Calculated properties

With r²SCAN, we obtain for tetragonal HfFeCoB2 (space group I-4m2) an energy above hull (E_hull) of 177 meV atom⁻¹, an E_coh of 6.18 eV atom⁻¹, an electronic density of states at the Fermi level N(EF) of 0.51 per eV per atom, a band-structure Sommerfeld coefficient γ_band of 6.05 mJ/(mol K²), a density of 10.14 g/cm³ and a formation energy with SOC of -0.553 eV atom⁻¹.
With r2SCAN+rVV10, we obtain for tetragonal Zn2InBi2 (space group I4/mmm) an energy above hull (E_hull) of 117 meV atom⁻¹, an E_coh of 2.12 eV atom⁻¹, an electronic density of states at the Fermi level N(EF) of 0.34 per eV per atom, a band-structure Sommerfeld coefficient γ_band of 3.95 mJ/(mol K²), a density of 8.53 g/cm³ and a formation energy with SOC of 0.106 eV atom⁻¹.
Calculations on tetragonal Li4Mg2PbSn (space group P-4m2) with r²SCAN yield an energy above hull (E_hull) of 4 meV atom⁻¹, an E_coh of 2.34 eV atom⁻¹, an electronic density of states at the Fermi level N(EF) of 0.07 per eV per atom, a band-structure Sommerfeld coefficient γ_band of 1.20 mJ/(mol K²), a density of 4.22 g/cm³ and a formation energy with SOC of -0.373 eV atom⁻¹.
With r²SCAN, we obtain for monoclinic Au2Si (space group C2/m) an energy above hull (E_hull) of 72 meV atom⁻¹, an E_coh of 3.78 eV atom⁻¹, an electronic density of states at the Fermi level N(EF) of 0.31 per eV per atom, a band-structure Sommerfeld coefficient γ_band of 2.22 mJ/(mol K²), a density of 13.1 g/cm³ and a formation energy with SOC of 0.037 eV atom⁻¹.
With r2SCAN+rVV10, we obtain for Pt2CrS6 (space group C2/m) an energy above hull (E_hull) of 76 meV atom⁻¹, an E_coh of 4.34 eV atom⁻¹, an electronic density of states at the Fermi level N(EF) of 0.36 per eV per atom, a band-structure Sommerfeld coefficient γ_band of 7.56 mJ/(mol K²), a density of 6.19 g/cm³ and a formation energy with SOC of -0.518 eV atom⁻¹.
With r²SCAN, we obtain for Gd2NiCuIn (space group Amm2) an energy above hull (E_hull) of 0.0 meV atom⁻¹, an E_coh of 4.23 eV atom⁻¹, an electronic density of states at the Fermi level N(EF) of 0.54 per eV per atom, a band-structure Sommerfeld coefficient γ_band of 6.35 mJ/(mol K²) and a density of 8.62 g/cm³.
Calculations on monoclinic Ti6ZnAl2 (space group C2/m) with r²SCAN yield an energy above hull (E_hull) of 62 meV atom⁻¹, an E_coh of 4.33 eV atom⁻¹, an electronic density of states at the Fermi level N(EF) of 0.58 per eV per atom, a band-structure Sommerfeld coefficient γ_band of 12.33 mJ/(mol K²) and a density of 4.55 g/cm³.
With r²SCAN, we obtain for tetragonal CaVNiP2 (space group I-4m2) an energy above hull (E_hull) of 41 meV atom⁻¹, an E_coh of 4.61 eV atom⁻¹, an electronic density of states at the Fermi level N(EF) of 0.31 per eV per atom, a band-structure Sommerfeld coefficient γ_band of 3.70 mJ/(mol K²) and a density of 4.24 g/cm³.
With r²SCAN, we obtain for FeRu6Al5 (space group Cmmm) an energy above hull (E_hull) of 4 meV atom⁻¹, an E_coh of 5.64 eV atom⁻¹, an electronic density of states at the Fermi level N(EF) of 0.65 per eV per atom, a band-structure Sommerfeld coefficient γ_band of 18.5 mJ/(mol K²) and a density of 8.38 g/cm³.
Calculations on Pd8Cu2Al (space group C2/m) with r²SCAN yield an energy above hull (E_hull) of 25 meV atom⁻¹, an E_coh of 4.29 eV atom⁻¹, an electronic density of states at the Fermi level N(EF) of 0.80 per eV per atom, a band-structure Sommerfeld coefficient γ_band of 20.8 mJ/(mol K²) and a density of 10.69 g/cm³.
With r²SCAN, we obtain for hexagonal YFe3 (space group P6_3/mmc) an energy above hull (E_hull) of 28 meV atom⁻¹, an E_coh of 4.52 eV atom⁻¹, an electronic density of states at the Fermi level N(EF) of 0.53 per eV per atom, a band-structure Sommerfeld coefficient γ_band of 4.96 mJ/(mol K²) and a density of 6.74 g/cm³.
With r²SCAN, we obtain for cubic V6GaGe (space group Pm-3) an energy above hull (E_hull) of 25 meV atom⁻¹, an E_coh of 4.65 eV atom⁻¹, an electronic density of states at the Fermi level N(EF) of 1.18 per eV per atom, a band-structure Sommerfeld coefficient γ_band of 22.24 mJ/(mol K²) and a density of 6.86 g/cm³.
Calculations on tetragonal La5Sb4S (space group I4/m) with r2SCAN+rVV10 yield an energy above hull (E_hull) of 22 meV atom⁻¹, an E_coh of 5.23 eV atom⁻¹, an electronic density of states at the Fermi level N(EF) of 0.26 per eV per atom, a band-structure Sommerfeld coefficient γ_band of 6.1 mJ/(mol K²), a density of 6.12 g/cm³ and a formation energy with SOC of -1.691 eV atom⁻¹.
Calculations on La4IrTe3 (space group P2/c) with r2SCAN+rVV10 yield an energy above hull (E_hull) of 6 meV atom⁻¹, an E_coh of 5.59 eV atom⁻¹, an electronic density of states at the Fermi level N(EF) of 0.55 per eV per atom, a band-structure Sommerfeld coefficient γ_band of 10.48 mJ/(mol K²), a density of 7.14 g/cm³ and a formation energy with SOC of -1.579 eV atom⁻¹.
Calculations on Fe4NiPt5 (space group P4/mmm) with r²SCAN yield an energy above hull (E_hull) of 31 meV atom⁻¹, an E_coh of 5.47 eV atom⁻¹, an electronic density of states at the Fermi level N(EF) of 0.79 per eV per atom, a band-structure Sommerfeld coefficient γ_band of 18.7 mJ/(mol K²), a density of 15.19 g/cm³ and a formation energy with SOC of -0.283 eV atom⁻¹.
Calculations on Ge5As2Te8 (space group C2/m) with r2SCAN+rVV10 yield an energy above hull (E_hull) of 76 meV atom⁻¹, an E_coh of 3.07 eV atom⁻¹, an electronic density of states at the Fermi level N(EF) of 0.26 per eV per atom, a band-structure Sommerfeld coefficient γ_band of 9.2 mJ/(mol K²), a density of 6.34 g/cm³ and a formation energy with SOC of 0.032 eV atom⁻¹. When Ge5As2Te8 (trigonal, P-3m1) is measured, the density is 6.3 g/cm³ (X-ray density).
Calculations on skutterudite LaRu4P12 with r²SCAN yield an energy above hull (E_hull) of 0.0 meV atom⁻¹, an E_coh of 4.88 eV atom⁻¹, an electronic density of states at the Fermi level N(EF) of 0.26 per eV per atom, a band-structure Sommerfeld coefficient γ_band of 10.5 mJ/(mol K²) and a density of 5.75 g/cm³. In experiments on LaRu4P12 (Im-3), the Sommerfeld coefficient is 44.4 mJ/(mol K²) (specific heat).
Calculations on La2PdGa2 (space group C2/m) with r²SCAN yield an energy above hull (E_hull) of 19 meV atom⁻¹, an E_coh of 4.34 eV atom⁻¹, an electronic density of states at the Fermi level N(EF) of 0.34 per eV per atom, a band-structure Sommerfeld coefficient γ_band of 4.05 mJ/(mol K²) and a density of 7.39 g/cm³.
With r²SCAN, we obtain for Zr4GaGeC2 (space group P-6m2) an energy above hull (E_hull) of 61 meV atom⁻¹, an E_coh of 6.46 eV atom⁻¹, an electronic density of states at the Fermi level N(EF) of 0.32 per eV per atom, a band-structure Sommerfeld coefficient γ_band of 6.08 mJ/(mol K²) and a density of 6.57 g/cm³.
With r²SCAN, we obtain for orthorhombic Y2Ag3 (space group Fdd2) an energy above hull (E_hull) of 89 meV atom⁻¹, an E_coh of 3.60 eV atom⁻¹, an electronic density of states at the Fermi level N(EF) of 0.90 per eV per atom, a band-structure Sommerfeld coefficient γ_band of 10.60 mJ/(mol K²) and a density of 7.26 g/cm³.
With r²SCAN, we obtain for tetragonal Sc2MgCu (space group P4/mmm) an energy above hull (E_hull) of 7 meV atom⁻¹, an E_coh of 3.57 eV atom⁻¹, an electronic density of states at the Fermi level N(EF) of 0.60 per eV per atom, a band-structure Sommerfeld coefficient γ_band of 5.68 mJ/(mol K²) and a density of 3.63 g/cm³.
With r²SCAN, we obtain for rhombohedral Ti2NbMo2 (space group R-3m) an energy above hull (E_hull) of 0.0 meV atom⁻¹, an E_coh of 5.52 eV atom⁻¹, an electronic density of states at the Fermi level N(EF) of 1.07 per eV per atom, a band-structure Sommerfeld coefficient γ_band of 12.55 mJ/(mol K²) and a density of 7.69 g/cm³.
Calculations on rhombohedral VZn3 (space group R-3m) with r²SCAN yield an energy above hull (E_hull) of 51 meV atom⁻¹, an E_coh of 2.33 eV atom⁻¹, an electronic density of states at the Fermi level N(EF) of 0.28 per eV per atom, a band-structure Sommerfeld coefficient γ_band of 2.60 mJ/(mol K²) and a density of 7.38 g/cm³.
With r²SCAN, we obtain for orthorhombic Sc4ZrAu5 (space group Pmmm) an energy above hull (E_hull) of 18 meV atom⁻¹, an E_coh of 4.68 eV atom⁻¹, an electronic density of states at the Fermi level N(EF) of 0.56 per eV per atom, a band-structure Sommerfeld coefficient γ_band of 13.2 mJ/(mol K²), a density of 10.71 g/cm³ and a formation energy with SOC of -0.825 eV atom⁻¹.
With r²SCAN, we obtain for tetragonal Sr2Ag3InGe4 (space group P-4m2) an energy above hull (E_hull) of 55 meV atom⁻¹, an E_coh of 3.34 eV atom⁻¹, an electronic density of states at the Fermi level N(EF) of 0.27 per eV per atom, a band-structure Sommerfeld coefficient γ_band of 6.3 mJ/(mol K²) and a density of 6.71 g/cm³.
With r²SCAN, we obtain for tetragonal Mg7Zr (space group I4/mmm) an energy above hull (E_hull) of 17 meV atom⁻¹, an E_coh of 2.20 eV atom⁻¹, an electronic density of states at the Fermi level N(EF) of 0.45 per eV per atom, a band-structure Sommerfeld coefficient γ_band of 8.48 mJ/(mol K²) and a density of 2.43 g/cm³.
Calculations on tetragonal LaIrGe3 (space group I4mm) with r²SCAN yield an energy above hull (E_hull) of 0.0 meV atom⁻¹, an E_coh of 5.31 eV atom⁻¹, an electronic density of states at the Fermi level N(EF) of 0.28 per eV per atom, a band-structure Sommerfeld coefficient γ_band of 3.30 mJ/(mol K²), a density of 9.12 g/cm³ and a formation energy with SOC of -0.769 eV atom⁻¹. As measured, it has a Sommerfeld coefficient of 4 mJ/(mol K²) (below 8 K, from the heat capacity, on a polycrystal).
With r²SCAN, we obtain for monoclinic PdAsSe (space group P2_1/c) an energy above hull (E_hull) of 19 meV atom⁻¹, an E_coh of 3.53 eV atom⁻¹, an electronic density of states at the Fermi level N(EF) of 0.42 per eV per atom, a band-structure Sommerfeld coefficient γ_band of 2.97 mJ/(mol K²) and a density of 7.22 g/cm³. In experiments on PdAsSe (kalungaite, Pa-3), the density is 7.59 g/cm³ (calculated from X-ray cell, natural mineral).
Calculations on trigonal NiCu2Zn3 (space group P-3m1) with r²SCAN yield an energy above hull (E_hull) of 9 meV atom⁻¹, an E_coh of 2.96 eV atom⁻¹, an electronic density of states at the Fermi level N(EF) of 0.33 per eV per atom, a band-structure Sommerfeld coefficient γ_band of 4.74 mJ/(mol K²) and a density of 8.71 g/cm³.
With r²SCAN, we obtain for tetragonal Sr2Pd4Zn3Ga (space group P-4m2) an energy above hull (E_hull) of 26 meV atom⁻¹, an E_coh of 3.35 eV atom⁻¹, an electronic density of states at the Fermi level N(EF) of 0.41 per eV per atom, a band-structure Sommerfeld coefficient γ_band of 9.7 mJ/(mol K²) and a density of 7.32 g/cm³.
With r²SCAN, we obtain for monoclinic Sr4Ga2Si5 (space group P2/m) an energy above hull (E_hull) of 114 meV atom⁻¹, an E_coh of 3.69 eV atom⁻¹, an electronic density of states at the Fermi level N(EF) of 0.32 per eV per atom, a band-structure Sommerfeld coefficient γ_band of 8.4 mJ/(mol K²) and a density of 3.82 g/cm³.
With r²SCAN, we obtain for orthorhombic La3Pd4Ge2Si2 (space group Immm) an energy above hull (E_hull) of 35 meV atom⁻¹, an E_coh of 5.07 eV atom⁻¹, an electronic density of states at the Fermi level N(EF) of 0.67 per eV per atom, a band-structure Sommerfeld coefficient γ_band of 17.4 mJ/(mol K²) and a density of 7.49 g/cm³.